{"compound": "rhombohedral GeTe", "system": "biaxial ε_∥ = +1%, (0001) plane", "expt.": "unstrained GeTe (distorted rock salt, R3m): band gap 0.6 eV", "method": "B3LYP", "theoretical band gap [eV]": 1.37}